DFT results

[PBEsol] Ta₂NbB₆ in R3̄m: bulk modulus K = 314 GPa
[r²SCAN] Hf₄Mn₅Fe₃ in Amm2: crystal density = 10.56 g/cc, E_hull (compound itself excluded from the hull) = 38 meV per atom, cohesive energy of the solid = 4.81 eV atom⁻¹, electronic density of states at the Fermi level N(EF) = 0.54 per eV per atom
[a learned potential, which relaxed it where DFT didn't] Ta₂PTe₂ in R3̄m: volume V from ML-potential-only geometry optimization = 22.56 Å³ per atom, formation energy of the structure optimised solely with a machine-learnt potential = -0.613 eV atom⁻¹, distance to the convex hull for the structure optimised solely with a machine-learnt potential = 89 meV per atom
[r²SCAN] TaSe4 in Cccm: formation energy from the elements = -0.54 eV atom⁻¹
[r²SCAN] Pd₃CuH₂ in P4̄m2: calculated VBM–CBM gap = 0.00 eV
[SCAN] YNb₂V₄Sn₆ in C222: DOS within ~0.4 eV of EF = 0.519 states/eV per atom
[PBEsol] PdS in P4₂/mmc: mean atomic volume = 18.5 Å³ per atom; vs expt.: PdS (P42/m): volume 17.08 Å³/atom (diffraction)
[HSE06] BaThBr₆ in C2/c: calculated direct band gap = 4.98 eV
[r²SCAN] Pd₄S in P4̄2₁c, (100)-oriented surface, 10.2 Å film: E_vac − EF = 4.80 eV
[LDA] BN in P6̄m2, started as P-6m2 (remark: doubtful: it includes the strain energy of another functional's geometry): relative energy vs. the sphalerite-type polymorph = 61.39 meV per atom
[LDA] body-centered cubic Nb: mean atomic volume = 17.0 Å³ per atom; vs expt.: volume 18.07 Å³/atom (diffraction)
[HSE06] Na3AgO2 in Ibam: calculated VBM–CBM gap = 2.27 eV
[PET-OMAD-S (machine-learned potential)] 2H-Si: stiffness matrix element C44 = 41.03 GPa, polycrystalline Poisson's ratio ν (Hill average) = 0.256, Vickers hardness (empirical model) = 7.523 GPa, longitudinal sound velocity vl (polycrystalline) = 8.077 km s⁻¹, speed of sound (shear waves, polycrystal) = 4.626 km s⁻¹, θD from elastic constants = 563.4 K; vs expt.: Si (Fd-3m): Poisson's ratio 0.223 (isotropic average of measured elastic constants), microindentation hardness 11.27 GPa, longitudinal speed of sound 8.43 km/s (approximate, anisotropic), transverse speed of sound 5.32 km/s (298 K, quasi-isotropic), Debye temperature 630 K
[r²SCAN] LiTiCo₂ in Fm3̄m (remark: the magnetic order is undecided): net magnetic moment μ = 0.00 μB/atom
[r²SCAN] MnB₃ in C2/m, no spin: mean atomic volume = 7.4 Å³ per atom
[r²SCAN] Li₄(O₂)F₃ in R3̄m (remark: the magnetic order is undecided): site magnetic moment (max.) = 0.34 Bohr magnetons, μ_0M_s = 0.16 T, spin polarization ratio at the Fermi energy (absolute value) = 100 %, ferromagnetic stabilization energy relative to the lowest competing magnetic order = 0.0 meV per magnetic atom
[r²SCAN] Cs₂Ag₂ZrTe₄ in C222: net magnetic moment μ = 0.00 μB/atom
[PBE] WRu in R3̄m, (112̄0)-oriented surface, 6.9 Å film (remark: doubtful): DOS within ~0.2 eV of EF = 1.001 states/eV per atom
[r²SCAN] PdPb5Bi4 in I-4: mean atomic volume = 31.1 Å³ per atom
[HSE06@PBE] rock-salt BaTe, +2% biaxial strain in the (110) plane, other dimensions held: calculated smallest valence-to-conduction band gap at the same k-point = 2.611 eV
[r²SCAN] KLaHf₂S₆ in C2/m: crystal density = 4.02 g/cc, E_hull (compound itself excluded from the hull) = 20 meV per atom, cohesive energy of the solid = 5.47 eV atom⁻¹
[r2SCAN+rVV10] Ca4PdAs2 in Cmmm: formation energy from the elements = -0.89 eV atom⁻¹
[r2SCAN+rVV10] Ag₂HgSI₂ in Cmc2₁: net magnetic moment μ = 0.00 μB/atom
[r2SCAN+rVV10] LiAlF₄ in P3₁21: min. optical phonon freq. (Γ point) = 21 cm-1, max. Gamma-point phonon frequency (incl. LO/TO splitting) = 855 cm-1